First-principles data

Crystal  Space group  System  Theory  Result  expt.
Cs2PdRh2S4  Fmmm  -  r2SCAN+rVV10  CBM effective mass 2.10 m_e  -
CrCs2Cl2F4  I4/mmm, No. 139  -  r2SCAN+U+rVV10  saturation magnetisation μ_0M_s 0.12 T  -
MgInGaSe4  I-4  -  r2SCAN+rVV10  ΔE_f -0.92 eV/atom  -
Na2Al2O7B2  Cc, No. 9  -  r²SCAN  minimum boron–oxygen bond distance d_min 1.37 Å; minimum aluminum–oxygen bond distance d_min 1.73 Å; minimum sodium–oxygen bond distance d_min 2.35 Å  -
PtNi6Fe  P4/mmm, No. 123  -  r²SCAN  11 component of the elastic stiffness tensor in Voigt notation 365 GPa; 12 component of the elastic stiffness tensor in Voigt notation 116 GPa; 13 component of the elastic stiffness tensor in Voigt notation 179 GPa; 33 component of the elastic stiffness tensor in Voigt notation 296 GPa; 44 component of the elastic stiffness tensor in Voigt notation 126 GPa; 66 component of the elastic stiffness tensor in Voigt notation 63.3 GPa  -
ScGdS3  Pnma, No. 62  -  PBE0  unit cell dimension a 7.040 Å; lattice constant b 9.520 Å; c lattice constant 6.421 Å  a = 7.036, b = 9.457, c = 6.383 Å (diffraction, on the paper's own axes)
Ta4K2O11  R-3c, No. 167  -  r²SCAN  volume 12.4 Å³/atom  -
Bi2Ni  C2/m, No. 12  -  r2SCAN+rVV10  ΔE_f 0.00 eV/atom  -
FrBiC2O6  C2/c, No. 15  -  r2SCAN shifted to the HSE06 gap  direct absorption onset at α = 1 μm⁻¹ 5.81 eV; computed absorption onset energy minus bandgap 0.09 eV; direct absorption onset at α = 10 μm⁻¹ 6.14 eV; linear absorption coefficient (direct transitions, 589 nm) 0.00 per μm; ideal solar cell efficiency for a 0.5 μm thick absorber with direct absorption only 0.0 %  -
MnCuTeS  R3m, No. 160  -  r2SCAN+SOC  Cu orbital moment for magnetization along the b axis 0.005 μB  -
VAu2/CdS(10-10) Schottky junction  -  -  r²SCAN  interfacial energy 0.87 J/m^2  -
Cu2Mg2Ca3As4  P-3m1, No. 164  carriers: electrons  PBEsol, with HSE06's band energies  n-type density-of-states effective mass from HSE06 bands 1.60 m_e  -